Computed values

| formula | symmetry | experiment | functional | atomic volume [Å^3/atom] |
|---|---|---|---|---|
| Ge | - | volume 22.63 Å³/atom (298 K, diffraction) | DFT (PBEsol) | 23 |
| TlGaPAs | R3m | - | PET-OMAD-S (machine-learned potential) | 25 |